[r2SCAN meta-GGA] Ni4Co3V (I4/mmm): V 3d orbital occupancy per atom = 4.0, DOS-weighted average of E − E_F over occupied V 3d states = -2.84 eV, Co 3d orbital occupancy per atom = 7.7, DOS-weighted average of E − E_F over occupied Co 3d states = -2.90 eV, Ni 3d orbital occupancy per atom = 8.8, DOS-weighted average of E − E_F over occupied Ni 3d states = -2.49 eV
[r2SCAN meta-GGA] Be2MgP2 (P-3m1), at T = 600 K: grain-interior phonon thermal conductivity parallel to a at 100 nm grain size = 5.6 W/(m·K), intragrain lattice thermal conductivity along b for a grain size of 100 nm = 5.6 W/(m·K), lattice thermal conductivity along the c axis within a single 100 nm grain = 4.0 W/(m·K)
[HSE06 hybrid DFT] karelianite (vanadium(III) oxide): calculated E_gap = 2.05 eV; vs experimental value: V2O3 (phase not stated): band gap 0.6 eV (approximate, insulating phase below about 150 K)
[r2SCAN meta-GGA] TiMn2S4 (Cm): calculated E_gap = 0.00 eV
[r2SCAN meta-GGA] tetragonal perovskite SnTiO3: average on-site IFC (Ti) = 419 N/m, average on-site IFC (Sn) = 109 N/m, average on-site IFC (O) = 178 N/m
[r2SCAN meta-GGA] Ti9Sc8ZnN18 (13-2) (C2/m): work function = 2.47 eV
[r2SCAN meta-GGA] ordered Hf2Sn0.5Si0.5 (P4/mcc): elastic tensor component C11 = 229 GPa, elastic tensor component C12 = 94.5 GPa, elastic tensor component C13 = 72.2 GPa, elastic tensor component C33 = 266 GPa, elastic tensor component C44 = 104 GPa, elastic tensor component C66 = 78.2 GPa
[r2SCAN+rVV10] SrLiP3O9 (P-1): V/N = 12.2 Å³/atom; vs experimental value: volume 12.39 Å³/atom (296 K, diffraction)